Computed values

| Compound | Symmetry | Theory | V/N [A^3/atom] | experiment |
|---|---|---|---|---|
| CsCaTmBr6 | P312 | r2SCAN+rVV10 | 40.1 | - |
| Ti4C | R-3m | DFT (PBEsol) | 14.6 | - |
| rock-salt LiBr | Fm-3m | vdW-DF3-opt2 | 20.0 | volume = 20.81 Å³/atom (diffraction) |
| ScGaAl | Pmma | r2SCAN+SOC | 17.8 | - |